Calculated properties

Calculations on CaF2-type platinum dialuminide with r2SCAN meta-GGA yield an electron-phonon coupling constant λ of 0.432 and an electronic mean free path ℓ at 300 K of 13.21 nm.
With DFT (PBEsol), we obtain for B2 TaMo (with the lattice vectors of WMo) an electron-phonon coupling constant λ of 0.244 and an electronic mean free path ℓ at 300 K of 19.29 nm.
Calculations on LaIn3 (space group Pm-3m, cubic) (+4.5% [110] uniaxial strain) with DFT (PBEsol) yield an electron-phonon coupling constant λ of 0.447 and an electronic mean free path ℓ at 300 K of 8.295 nm. When unstrained LaIn3 (Pm-3m) is measured, the electron–phonon coupling constant is 0.44 (by McMillan's formula, from Tc and heat capacity).
With r2SCAN meta-GGA, we obtain for AuCu3-type YSn3 (space group Pm-3m) an electron-phonon coupling constant λ of 1.279 and an electronic mean free path ℓ at 300 K of 3.681 nm.
With DFT (PBEsol), we obtain for B2 PdCu (under 5 GPa pressure) an electron-phonon coupling constant λ of 0.110 and an electronic mean free path ℓ at 300 K of 28.20 nm.